First-principles data

Task: estimate the r²SCAN+rVV10 result for CeHgI6 in P-31m, no. 162.
Answer: energy above hull 70 meV/atom, cohesive energy 2.61 eV/atom, density 5.56 g/cm³ and formation energy with spin-orbit coupling -0.887 eV/atom

Q: What does PBEsol give for HfZr2N3 in P21/m?
A: The mean distance from the Zr site to its 6 nearest neighbours is 2.283 Å.

Q: What does PBEsol give for Ni2Al in Cmc2_1, no. 36 (P = 5 GPa)?
A: The computed band gap is 0.00 eV.

Q: What does r2SCAN give for MgIn2Ga3 in C2/c, no. 15?
A: The width of hyperbolic range is 0.00 eV and the mean interband ε2 from 800 to 2500 nm is 90.

Task: estimate the HSE06 result for SrSiN2 in I-42d, no. 122.
Answer: computed least direct gap 4.79 eV and computed band gap with spin-orbit coupling 4.61 eV
As measured, SrSiN2 (P21/c) has an optical gap of 4.2 eV (roughly, at an unstated temperature).

Q: What does r2SCAN give for LaMgB3O7 in Cmme (at 300 K)?
A: The lattice thermal conductivity is 9.9 W/(m K), the isotopically pure lattice thermal conductivity is 10 W/(m K), the lattice thermal conductivity in 100 nm grains is 6.9 W/(m K), the lattice thermal diffusivity is 3.8 mm²/s, the isochoric heat capacity is 2.59 MJ/(m³ K) and the heat capacity weighted anharmonic linewidth percent of frequency is 1.1.

Q: What does r2SCAN give for SrAlON in Pca2_1, no. 29?
A: The highest polar longitudinal frequency is 851 cm-1.

Q: What does r2SCAN give for Mg3N2 in Ia-3 (at 300 K)?
A: The cubic forces at classical thermal displacements percent of harmonic is 14, the four phonon percent of heat carrying phonons scattering is 2 and the tunnelling percent of conductivity is 7.

Q: What does r²SCAN+U and HSE06 give for Ba3MgW2O9 in C2, no. 5?
A: The static dielectric constant is 22.2.

Q: What does HSE06 give for TaNS in R-3m?
A: The computed band gap is 1.53 eV.

Task: estimate the LDA result for a (010) slab of Cd2ZnS2Te in Cm, no. 8 (6.2 Å thin film).
Answer: surface electron affinity 4.08 eV

Task: estimate the r2SCAN result for Sr2NiH4 in Pmmn, no. 59.
Answer: mean Bader charge (Sr) 1.43 e, mean Bader charge (Ni) -0.44 e and mean Bader charge (H) -0.60 e

Task: estimate the r2SCAN result for Rb5Li6B11O22 in C2, no. 5.
Answer: largest longitudinal e 0.11 C/m², largest longitudinal d 4.0 pC/N, largest longitudinal g 66.8 mV m/N, largest thickness coupling k2 0.2 %, largest clamped film e31f 0.27 C/m² and largest harvesting figure 1.2 GPa

Q: What does HSE06 give for InVO4 in F-43m, no. 216?
A: The volume is 26.0 Å³ per atom.
Measurements on InVO4 (Cmcm) find a volume of 13.53 Å³/atom (diffraction).

Task: estimate the r²SCAN+rVV10 result for Sr3Ga2Sb4 in C2/c (at 300 K).
Answer: cubic forces at classical thermal displacements percent of harmonic 21, four phonon percent of heat carrying phonons scattering 10 and tunnelling percent of conductivity 13

Task: estimate the r2SCAN result for HfZrO4 in I4_1md, no. 109 (remark: signs depend on the cell's orientation).
Answer: ions' part of the Pockels coefficient (r51) -0.06 pm/V, ions' part of the Pockels coefficient (r33) -0.01 pm/V and ions' part of the Pockels coefficient (r13) 0.01 pm/V

Task: estimate the HSE06 result for NH4In(HPO3)2 in P63mc.
Answer: computed band gap 6.13 eV

Q: What does r2SCAN give for Sc4Mg3Hf in P4/mmm, no. 123?
A: The mean Bader basin volume (Sc) is 17.8 Å³, the mean Bader basin volume (Mg) is 26.9 Å³ and the mean Bader basin volume (Hf) is 35.4 Å³.

Q: What does r²SCAN-L give for ScZr2In3 in Cmmm, no. 65?
A: The density of states within about 0.2 eV of the Fermi level is 0.784 states/eV per atom.

Task: estimate the PET-OMAD-S (machine-learned potential) result for Sr2Cd2P3 in C2/m, no. 12.
Answer: formation energy -0.75 eV per atom

Task: estimate the r2SCAN result for a (101) slab of YZr2N3 in I4/mmm, no. 139 (half a layer of N termination above Zr, N and Y).
Answer: tensile surface stress averaged over directions -0.6 N/m

Q: What does GW (G0W0@r²SCAN) give for KBrI2 in P63/mmc?
A: The computed band gap is 4.04 eV.

Q: What does r²SCAN with HSE06 band edges give for Cl on O's site in parawollastonite (CaSiO3) in P21/c (site 4e at 0.24 0.63 0.01, in the growth that favours it most)?
A: The formation energy with Fermi level at valence band top (charge +1) is -1.79 eV, the formation energy with Fermi level at valence band top (charge 0) is 3.30 eV and the formation energy with Fermi level at valence band top (charge -1) is 8.13 eV.

Task: estimate the r2SCAN result for BaBe2(BO3)2 in Fddd, no. 70 (for T = 600 K).
Answer: cubic forces at classical thermal displacements percent of harmonic 18, four phonon percent of heat carrying phonons scattering 21 and tunnelling percent of conductivity 32

Q: What does r2SCAN give for TiZn2Al in P4/mmm, no. 123?
A: The volume is 14.8 Å³ per atom.

Q: What does PBE0 give for Cs8Cd7In8RuF48 in Cm, no. 8?
A: The density is 4.69 g/cm³ and the energy above competing phases is 5 meV/atom.

Task: estimate the HSE06 result for TlF in Cmcm.
Answer: mean hole mass within the layers in HSE06 0.74 mₑ

Q: What does r²SCAN+U give for NiMnO2(OH) in Cmc21?
A: The elastic constant (C44) is 54.7 GPa, the elastic constant (C55) is 57.7 GPa and the elastic constant (C66) is 64.5 GPa.

Q: What does r²SCAN, corrected for spin-orbit coupling give for Ba3Bi2TeO9 in P-3c1, no. 165?
A: The formation energy is -2.03 eV per atom.

Task: estimate the r2SCAN result for Ta4NbRu3 in P4/mmm, no. 123.
Answer: mean interband ε2 from 800 to 2500 nm 41

Task: estimate the r²SCAN+rVV10 result for C24H16Mo3N4O9 in C2, no. 5.
Answer: formation energy -0.43 eV per atom

Task: estimate the r²SCAN+rVV10 with HSE06 band edges result for the InP(100)/Cu2ZnSiTe4(001) heterojunction.
Answer: valence offset (film less substrate) 0.11 eV and conduction offset (film less substrate) 0.62 eV